DFT results

tetragonal Sc₃RhIn₂ in P4/mmm, tetragonal; DFT-PBEsol; bulk elastic modulus: 89 GPa
MnPSe3 in R-3; r2SCAN+rVV10; bulk elastic modulus: 30 GPa [observed: bulk modulus = 35 GPa (powder, high-pressure XRD equation of state)]
monoclinic Li₄Ni₃Sn(PO₄)₄ in Pm, monoclinic; r2SCAN+U+rVV10; bulk elastic modulus: 89 GPa
LiSc2TaO6 in R3; MACE-MPA-0 (machine-learned potential); bulk elastic modulus: 95 GPa
cubic Zr₁₂MnAu₃ in Fm3̄, cubic; DFT-PBEsol; bulk elastic modulus: 121 GPa
orthorhombic Tb₅CoBi₂ in Pnma, orthorhombic; DFT-r2SCAN; bulk elastic modulus: 58 GPa
Mg4Pd3Au2 in C2/m; DFT-r2SCAN; bulk elastic modulus: 107 GPa
tetragonal Y₅RuAu₄ in P4/mmm, tetragonal; DFT-r2SCAN; bulk elastic modulus: 99 GPa
trigonal Zn₂GaMoO₅ in P3m1, trigonal; r2SCAN+U; bulk elastic modulus: 179 GPa
monoclinic Pd₃Co₇ in C2/m, monoclinic; EAM (force field); bulk elastic modulus: 178 GPa
CuAlSTe in I212121; DFT-PBEsol; bulk elastic modulus: 70 GPa
orthorhombic LaNiCd in Cmcm, orthorhombic; DFT-r2SCAN; bulk elastic modulus: 60 GPa
rhombohedral Mg₃Rh₄Pb in R3̄m, rhombohedral; DFT-r2SCAN; bulk elastic modulus: 139 GPa
monoclinic AgScV₂O₇ in C2, monoclinic; DFT-r2SCAN; bulk elastic modulus: 95 GPa
VOF3 in Cm; r2SCAN+rVV10; bulk elastic modulus: 23 GPa
tetragonal Co₂ZnSi in P4/mmm, tetragonal; DFT-r2SCAN; bulk elastic modulus: 200 GPa